cubanite (Fe2CuS3) by vdW-DF-cx → a-axis lattice constant 6.173 angstrom, unit-cell parameter b 10.755 angstrom, c-axis length 6.225 angstrom; vs experiment: a = 6.23, b = 11.12, c = 6.46 Å (diffraction, on the paper's own axes)
In2Sc2As3F3 in No. 5 by DFT-PBEsol (remark: doubtful: the gap is so narrow that the bands may be inverted) → harmonic mean of the directional hole effective masses 1.103 m0
YMgPd6 intermetallic in No. 123 by DFT-PBEsol → resistivity ρ at 300 K 16.8 μΩ-cm
silver tin selenide (AgSnSe2) in No. 166 by r2SCAN+rVV10 → total magnetic moment per atom 0.00 Bohr magnetons per atom
CoBiSeO6 in No. 163 by DFT-HSE06 → calculated lowest direct bandgap 3.21 eV, calculated E_gap with SO coupling 2.80 eV, calculated lowest direct energy gap with spin–orbit effects 2.97 eV
calcium bismuth gallium oxide (Ca2BiGaO6) in No. 14, at 600 K by DFT-r2SCAN → κL,a 2.1 W m⁻¹ K⁻¹, lattice contribution to the b-axis thermal conductivity 2.2 W m⁻¹ K⁻¹, κL,c 2.2 W m⁻¹ K⁻¹
Cu2MoO5 in C2/m by r2SCAN+U (remark: the magnetic order is undecided) → total magnetic moment per atom 0.12 Bohr magnetons per atom
manganese nitride (MnN) in No. 225 by rev-vdW-DF2 (remark: not the ground state) → electronic DOS in a window of about ±0.4 eV centered on the Fermi energy 0.637 states/eV per atom, spin polarization near EF -29.21 %, maximum spin magnetic moment on a single atom 2.419 μ_B; vs experiment: MnN (θ, tetragonally distorted rocksalt, I4/mmm): ordered moment = 3.3 μB (for Mn, 298 K, neutron powder diffraction)